| Crystal | Symmetry | System | Method | Remark | Result | observed |
|---|---|---|---|---|---|---|
| palladium gold oxide PdAu2O4 | P4/ncc, No. 130 | evaluated at temperature T = 300 K | r2SCAN meta-GGA | metallic, and in good metals electrons carry most of the heat; the lattice part leaves out scattering by electrons, so may be too high | κ_lat 16 W/m·K; kL (no isotope scattering) 16 W/m·K; lattice thermal conductivity including grain-boundary scattering (100 nm grains) 9.5 W/m·K; thermal diffusivity α (lattice only) 6.4 mm²/s; CV/V 2.50 MJ/(m³ K); heat-capacity-weighted anharmonic linewidth (% of frequency) 0.68 | - |
| magnesium zinc oxide Mg15ZnO16 | P4/mmm, No. 123 | evaluated at temperature T = 300 K | r2SCAN meta-GGA | - | κ_lat 26 W/m·K; kL (no isotope scattering) 27 W/m·K; lattice thermal conductivity including grain-boundary scattering (100 nm grains) 14 W/m·K; thermal diffusivity α (lattice only) 7.8 mm²/s; CV/V 3.30 MJ/(m³ K); heat-capacity-weighted anharmonic linewidth (% of frequency) 0.89 | - |
| K2Co(H2P2O7)2·2H2O | P-1 | at 300 K | r2SCAN+U | - | κ_lat 1.2 W/m·K; kL (no isotope scattering) 1.2 W/m·K; lattice thermal conductivity including grain-boundary scattering (100 nm grains) 1.1 W/m·K; thermal diffusivity α (lattice only) 0.60 mm²/s; CV/V 1.98 MJ/(m³ K) | - |
| CaCuSi4O10 | P4/ncc | at 300 K | r2SCAN meta-GGA | - | κ_lat (c axis) 1.1 W/m·K | - |
| strontium zinc phosphide SrZn2P2 | P-3m1, No. 164 | evaluated at temperature T = 300 K | r2SCAN meta-GGA | - | a-axis lattice thermal conductivity 8.9 W/m·K; LTC along the b-axis 8.9 W/m·K; κ_lat (c axis) 5.9 W/m·K | - |
| gadolinium hafnate | C2/m, No. 12 | evaluated at temperature T = 300 K | r2SCAN meta-GGA | - | κ_lat 5.7 W/m·K; kL (no isotope scattering) 5.7 W/m·K; lattice thermal conductivity including grain-boundary scattering (100 nm grains) 3.8 W/m·K; thermal diffusivity α (lattice only) 2.9 mm²/s; CV/V 1.99 MJ/(m³ K); heat-capacity-weighted anharmonic linewidth (% of frequency) 2.4 | Gd2Hf2O7 (Fd-3m): thermal conductivity 1.8 W/(m K) (polycrystal, 295 K) |
| copper(II) hexafluorozirconate | P-1, No. 2 | evaluated at temperature T = 300 K | r2SCAN meta-GGA | - | a-axis lattice thermal conductivity 2.3 W/m·K; LTC along the b-axis 1.9 W/m·K; κ_lat (c axis) 2.8 W/m·K | - |
| strontium scandium iridium oxide Sr3ScIrO6 | R-3c, No. 167 | evaluated at temperature T = 600 K | r2SCAN meta-GGA | - | κ_lat 3.2 W/m·K; kL (no isotope scattering) 3.2 W/m·K; lattice thermal conductivity including grain-boundary scattering (100 nm grains) 2.7 W/m·K; thermal diffusivity α (lattice only) 1.1 mm²/s; CV/V 2.87 MJ/(m³ K); heat-capacity-weighted anharmonic linewidth (% of frequency) 3.4 | - |